PBEsol predicts that MgCd2Zn4O7 (Cm) has a calculated smallest direct gap of 0.753 eV.
r2SCAN+D3(BJ) predicts that C6H6Br2N2O (P-1) has a calculated smallest direct gap of 2.961 eV.
DD-r2SCANH gives C17H10N5O8S4 (P-1) (remark: doubtful: the k-mesh, or the interpolation on it, may be too coarse) a calculated smallest direct gap of 1.660 eV.
r2SCAN gives ordered Mg0.25Hg0.75S0.25Se0.5Te0.25 (Cm) (+2.4% biaxial strain in (100), no Poisson relaxation) a calculated smallest direct gap of 0.224 eV.
HSE06+D3(BJ) predicts that an atomically thin sheet of LiZnCl3 (Cmc2_1) (layer count 3) has a calculated smallest direct gap of 6.044 eV.
r2SCAN+D3(BJ)-ATM predicts that C4H20Cl6Ir2O6 (P-1) (+0.8% (001) biaxial strain) has a calculated smallest direct gap of 2.507 eV.
revTPSS gives tetragonal SrHfO3 a calculated smallest direct gap of 4.234 eV. Measurements on SrHfO3 (Pnma) find a band gap of 6.1 eV (film, spectroscopic ellipsometry).
HSE06 gives Rb3WO3F3 (R3) (on the lattice of K3WO3F3) a calculated smallest direct gap of 6.380 eV.